Calculated properties

Within r2SCAN+rVV10, orthorhombic PdNaCsAs₂ (Cmcm) is found to have a volume of 26.6 Å³ per atom.
rhombohedral RbBrF₂ (R3̄m) (-0.75% biaxial strain in the (0001) plane) was studied in SevenNet-l3i5 (machine-learned potential) (remark: doubtful: it relaxed to a cell whose proportions differ from the given one's by over 8%), where its volume equals 27.4 Å³ per atom.
CaPbTi2O6 (P4mm) was studied in optB88-vdW, where its volume equals 12.4 Å³ per atom.
tetragonal PbBa₃Br₄F₄ (P4mm) was studied in r2SCAN+rVV10, where its volume equals 24.1 Å³ per atom.
Zn₂SiO₄-II (at 3 GPa) was studied in PET-OMAD-S (machine-learned potential), where its volume equals 11.1 Å³ per atom. Experimentally, Zn2SiO4 (R-3) at ambient pressure has a volume of 12.42 Å³/atom (diffraction).
Within r²SCAN, CoAg3C6P6 (P-31m) is found to have a volume of 22.4 Å³ per atom.
Within r²SCAN, monoclinic Nb₂Ti₂AuRbO₁₀ (P2₁/m) is found to have a volume of 15.6 Å³ per atom.
monoclinic AuAg₂Ba₄ (C2/m) was studied in r²SCAN, where its volume equals 41.9 Å³ per atom.
tetragonal Al₂Mo₅V (P4̄m2) was studied in r²SCAN, where its volume equals 14.9 Å³ per atom.
Within PET-MAD-S 1.6 (machine-learned potential), orthorhombic Mo₄W₄V₃NbTa₄ (Amm2) is found to have a volume of 16.0 Å³ per atom.
delafossite ScAgO₂ (R3̄m) was studied in SevenNet-l3i5 (machine-learned potential), where its volume equals 14.2 Å³ per atom.
Within GGA-PBEsol, triclinic Sc₅LuSe₄S₄ (P1̄) is found to have a volume of 20.8 Å³ per atom.
monoclinic C₆H₃Cl₃ (C2/c) (-1.6% biaxial strain in the (001) plane) was studied in PET-OMat-S+D3(BJ) (machine-learned potential), where its volume equals 14.3 Å³ per atom.
Within r2SCAN+D3(BJ), Na2CsNbO4 (I-42m) (-1% biaxial strain in the (001) plane) is found to have a volume of 17.4 Å³ per atom.
trigonal Ni₂TaP₂ (P3̄m1) was studied in r²SCAN, where its volume equals 13.4 Å³ per atom.
tetragonal In₄AuCuSc₆ (I4/mmm) was studied in HSE12, where its volume equals 21.1 Å³ per atom.